Computed values

According to r2SCAN+U, KNiInF6 [No. 163] has a density of 3.71 g/cm3 and a signed distance to the hull of all other phases (positive above) of 28 meV per atom.

According to DFT (PBE), AlB2-type lutetium diboride has an incompressibility of 178 GPa.

At the r2SCAN meta-GGA level, Ac2(AsO3)(AsO4) [Pm] shows a net magnetization of 0.0 μ_B/atom.

At the r2SCAN+rVV10 level, BeIn2I4 [No. 4] shows a ΔEf of -0.6 eV/atom.

According to DFT (PBEsol), NbMoCN [No. 156] has a direction-averaged ρλ of 20.76 10⁻¹⁶ Ω m², a bulk resistivity × MFP, basal plane of 20.33 10⁻¹⁶ Ω m², a ρ0λ along c of 21.69 10⁻¹⁶ Ω m², a ν (Hill average) of 0.244, a longitudinal sound velocity vl (polycrystalline) of 8.545 km/s and a polycrystalline transverse sound velocity of 4.971 km/s.

At the DFT (PBE) level, Cs2LaReO6 [Fm-3m] shows a net magnetization of 0.0 μ_B/atom.

Experimentally, unstrained SnO2 (rutile, P42/mnm) has an electron mass of 0.24 m_e. At the LDA (VWN) level, tetragonal rutile tin dioxide (-0.75% biaxial strain in the (001) plane) shows a conduction-band effective mass of 0.18 m_0.

According to r2SCAN meta-GGA, LuRu2Sb [No. 225] has a density of 12.26 g/cm3, a signed distance to the hull of all other phases (positive above) of 68 meV per atom, a cohesive energy Ec of 5.40 eV/atom and a DOS at the Fermi level of 0.05 per eV per atom.

In experiments on CaSi (Cmcm), a = 4.59, b = 10.795, c = 3.91 Å (diffraction, on the paper's own axes). In experiments on CaSi (orthorhombic, Cmcm) at ambient pressure, the density is 2.39 g/cm³ (298 K). At the DFT (PBEsol) level, CrB-type calcium monosilicide (at 2 GPa) shows a lattice parameter a of 4.415 Å, a b lattice parameter of 10.54 Å, a lattice parameter c of 3.830 Å, a density of 2.542 g/cm3, a mean nearest-neighbour (NN) spacing of 2.714 Å and a shortest bond length from Ca to its first coordination sphere of 3.015 Å.

According to PBE force theorem, MnCoP [No. 62] (transition: Curie) has a Curie–Weiss temperature from the magnetic force theorem of 1077 K, a magnon bandwidth from the magnetic force theorem of 263 meV and a force-theorem spin wave stiffness coefficient of 400 meV Å².

At the r2SCAN meta-GGA level, Li8B18O [No. 12] shows a signed distance to the hull of all other phases (positive above) of 9 meV per atom.

According to an optimally tuned hybrid with spin-orbit coupling, K2Pb2O3 [No. 155] has a calculated bandgap of 2.6 eV.